Computed values

1. In2Te5(I) (Cc): HSE06+SOC undoped conductivity over relaxation time (best conducting, 600 K) 0.00011 ×10¹⁸ per Ω m s, undoped conductivity over relaxation time (best conducting, 900 K) 0.0099 ×10¹⁸ per Ω m s, undoped conductivity over relaxation time (second, 600 K) 4.5e-05 ×10¹⁸ per Ω m s, undoped conductivity over relaxation time (second, 900 K) 0.0041 ×10¹⁸ per Ω m s, undoped conductivity over relaxation time (third, 600 K) 1.5e-05 ×10¹⁸ per Ω m s, undoped conductivity over relaxation time (third, 900 K) 0.0016 ×10¹⁸ per Ω m s
2. Ba3Ir2Ga3 (Cmcm): r²SCAN plasma frequency 2.37 eV, rms Fermi velocity 3.14 ×10⁵ m/s, resistivity times mean free path 30.1 ×10⁻¹⁶ Ω m², lowest plasma frequency 1.47 eV, highest plasma frequency 2.90 eV, resistivity times mean free path along best axis 19.2 ×10⁻¹⁶ Ω m²
3. monoclinic MgMoS4 (P2/c, no. 13): r²SCAN energy of formation -0.75 eV per atom
4. rhombohedral Li2PtAl3O6 (R-3m, no. 166): r²SCAN shear modulus 115 GPa, Young's modulus 283 GPa
5. stannite-type Cu2CdSnTe4, +1.6% strain applied along the [001] axis: GGA-PBEsol (remark: without LO-TO splitting) top optical phonon 183 cm⁻¹ [lab value: unstrained Cu2CdSnTe4 (I-42m): highest zone-centre phonon 196 cm⁻¹ (powder, Raman)]
6. substitutional Zn on Ge or Si sites at the Ge/Si(001) interface, 2D concentration of 1.69×10¹⁴ atoms per cm²: r²SCAN energy relative to the main interface site (in place of Si, in the interior of Si) 0.81 eV, energy relative to the main interface site (in place of Si, in the sixth atomic layer of Si) 0.78 eV, energy relative to the main interface site (in place of Si, in the third atomic layer of Si) 0.68 eV, energy relative to the main interface site (in place of Si, in the second atomic layer of Si) 0.63 eV, energy relative to the main interface site (in place of Si, in the first atomic layer of Si) 0.36 eV, energy relative to the main interface site (in place of Ge, in the first atomic layer of Ge) 0.25 eV
7. tetragonal CrGeNbO6 (P42nm, no. 102): r2SCAN+U largest spin moment within a sphere 2.41 μB, mean spin splitting in the top 1 eV of filled states 0.030 eV, mean spin splitting in the bottom 1 eV of empty states 0.072 eV
8. tetragonal Rh2PtSb (P4/mmm, no. 123): r²SCAN interband ε2 (3 eV) 21, interband ε2 (5 eV) 9.7
9. monoclinic NaCuAl2Te4 (C2/m, no. 12): r²SCAN volume 30.9 Å³ per atom
10. hexagonal NaLiNb2O4 (P-6m2, no. 187), SL with (m, n) = (2, 2): GW (G₀W₀@r2SCAN) theoretical band gap 2.37 eV
11. trigonal NaTlIrF6 (P-31c, no. 163): r²SCAN energy above hull 29 meV/atom, cohesive energy 3.82 eV/atom, density 5.41 g/cm³, formation energy with spin-orbit coupling -2.103 eV/atom
12. rhombohedral Cd4ZnSe5 (R3m, no. 160), point defect v_Zn, under the most favorable growth conditions for the defect: r2SCAN+rVV10 with HSE06 band edges formation energy with Fermi level at valence band top (charge +2) 1.26 eV, formation energy with Fermi level at valence band top (charge +1) 2.22 eV, formation energy with Fermi level at valence band top (charge 0) 1.83 eV, formation energy with Fermi level at valence band top (charge -1) 2.17 eV, formation energy with Fermi level at valence band top (charge -2) 3.01 eV